monoclinic Ba2(O2)F2 in C2/m | r2SCAN | volume 18.0 Å³/atom
monoclinic intermetallic Os3Pd4 in C2/m | PET-OMat-S (machine-learned potential) | volume 14.9 Å³/atom
6H-perovskite Ba3CaRu2O9 | r2SCAN | volume 14.7 Å³/atom; vs observed: volume = 14.60 Å³/atom (diffraction)
tetragonal intermetallic Ca3Pd2Au in P4/mmm | r2SCAN | volume 22.2 Å³/atom
cubic ruthenium selenide (RuSe2) in Pa-3 | revTPSS | volume 17.5 Å³/atom; vs observed: volume = 17.41 Å³/atom (diffraction)
IrSi3 in P63mc | r2SCAN+D4 | volume 15.3 Å³/atom; vs observed: volume = 13.57 Å³/atom (diffraction)
hexagonal intermetallic Mg3NiRu2Sn3 in P-62m | r2SCAN | volume 17.1 Å³/atom
orthorhombic intermetallic YNi2Al5 in Immm | r2SCAN | volume 16.1 Å³/atom
Mo2CrTiN4 in P-3m1 | HSE12s | volume 9.3 Å³/atom
tetragonal ordered Zn0.5Cd0.5Se in P-4m2 | rVV10+SOC | volume 26.7 Å³/atom
tetragonal strontium palladium bismuth arsenide (SrPd4BiAs2) in P4/mmm | r2SCAN | volume 20.4 Å³/atom
Cu5Si2S in P42/m | r2SCAN | volume 13.8 Å³/atom